When Al2RbPS6 (space group I422, no. 97) is calculated with r²SCAN, the shear modulus G is 8 GPa and the modulus of elasticity is 19 GPa.

We ran r²SCAN on Cu4Au3 (space group R-3m) and found that its shear modulus G is 29 GPa and its modulus of elasticity is 80 GPa.

We ran GGA-PBE on IrNdSi3 (space group I4mm, no. 107) and found that its shear modulus G is 64 GPa and its modulus of elasticity is 165 GPa.

In the lab, SnAg3 (Pmmn) shows a Young's modulus of 75 GPa (nanoindentation). When SnAg3 (space group P63/mmc, no. 194) is calculated with r²SCAN, the shear modulus G is 24 GPa and the modulus of elasticity is 66 GPa.

When Ti9Sn2B2S6 (space group P-6m2) is calculated with GGA-PBE, the shear modulus G is 95 GPa and the modulus of elasticity is 231 GPa.

When PaNiSi (space group I41md) is calculated with r²SCAN, the shear modulus G is 52 GPa and the modulus of elasticity is 140 GPa.

We ran r2SCAN+rVV10 on RbNa2AuSi4 (space group Pmmn) and found that its shear modulus G is 17.2 GPa and its modulus of elasticity is 43.5 GPa.

We ran r²SCAN on TlLaHf2S6 (space group C2/m) and found that its shear modulus G is 17 GPa and its modulus of elasticity is 42 GPa.